First-principles data

crystal	space group	system	method	result	measured
InMg$_2$N	P6$_3$/mmc	-	r2SCAN	imaginary dielectric function ε$_2$ (interband only) at 3 eV 10; imaginary dielectric function ε$_2$ (interband only) at 5 eV 4.3	-
Sc$_2$Sr$_3$O$_5$Cl$_2$	I4/mmm	-	r2SCAN shifted to the HSE06 gap	refractive index n (λ → ∞) 1.86; electronic dielectric constant 3.44; index of refraction at 589 nm 1.88; birefringence in the long-wavelength limit 0.011; optical birefringence at 589 nm 0.012; constringence 45	-
TiTa6MnFe8Sb8	F-43m	-	r2SCAN	average volume per atom 17.2 A^3/atom	-
Pd$_3$La$_2$Ca	P4/mmm	-	r2SCAN	La 5d electron count per atom (filled states) 2.1; occupied La 5d band center relative to the Fermi level -2.46 eV; La 4f electron count per atom (filled states) 0.2; occupied La 4f band center relative to the Fermi level -2.34 eV; Pd 4d electron count per atom (filled states) 9.3; occupied Pd 4d band center relative to the Fermi level -3.20 eV	-
GaCu$_5$Y$_6$	Cmmm	-	r2SCAN	Ga 4p electron count per atom (filled states) 2.6; occupied Ga 4p band center relative to the Fermi level -1.95 eV	-
VRb$_2$IBr$_5$	Imm2	-	r2SCAN+U+rVV10	magnitude of the V spin magnetic moment with spin-orbit coupling 1.12 μB; net spin magnetisation including spin-orbit coupling 1.01 μB per formula unit	-
Sn$_2$Ba$_3$Ge$_2$	Immm	119Sn Mössbauer spectrum	r2SCAN	Sn Mössbauer isomer shift with respect to CaSnO$_3$ or SnO$_2$ 2.07 mm/s; Sn quadrupole splitting 1.70 mm/s; electric field gradient (EFG) V$_{zz}$ at tin nuclei -19.9 ×10²¹ V/m²; asymmetry parameter of the electric field gradient at Sn 0.43	-
CaIrO$_3$ (calcium iridate)	P6$_3$22	-	PBEsol	average volume per atom 13.3 A^3/atom	CaIrO3 (Cmcm): volume 11.30 Å³/atom (100 K, diffraction)
LaCaN	P3m1	-	r2SCAN+rVV10	cohesive energy (E$_{coh}$) 4.70 eV per atom; calculated density 3.75 g/cm^3	-
Bi$_2$FeBa$_3$O$_9$	P$\bar{3}$m1	under 3 GPa	PET-OMat-S (machine-learned potential)	lowest zone-centre optic mode frequency (negative when imaginary) 55.52 cm^-1	-
HgCd$_4$S$_2$Se$_3$	R3m	-	HSE06	average volume per atom 27.6 A^3/atom	-
PdBrCl	P21/c	-	HSE06	theoretical monolayer energy gap 2.63 eV	-